DFT results

| Formula | Space group | Case | Theory | Mean atomic volume [Å3/atom] | experimental value |
|---|---|---|---|---|---|
| bcc cobalt | - | - | DFT (r2SCAN) | 11.0 | Co (Fm-3m): volume = 11.13 Å³/atom (291 K, diffraction) |
| FeGa4Sc2Sn2 | I4/mmm, tetragonal | (001) biaxial strain, ε = +1.5% | DFT-LDA | 18.2 | - |
| Ac3CeRb4S8 | R-3m, rhombohedral | - | r2SCAN+rVV10 | 31.8 | - |
| Na5O12Pu3 | P-62m, hexagonal | - | r2SCAN+U | 13.7 | - |
| Fe3S | P4/nmm, tetragonal | - | DFT (r2SCAN) | 14.8 | - |
| wurtzite CdSe | P63mc | at 2 GPa | WC | 27.1 | CdSe (P63mc) at ambient pressure: volume = 28.05 Å³/atom (diffraction) |
| MgIn8Sn2 | P4/mmm | - | DFT (r2SCAN) | 27.1 | - |
| Mg5Rh2 | R-3m, rhombohedral | - | DFT (r2SCAN) | 17.3 | Mg5Rh2 (P63/mmc): volume = 18.09 Å³/atom (diffraction) |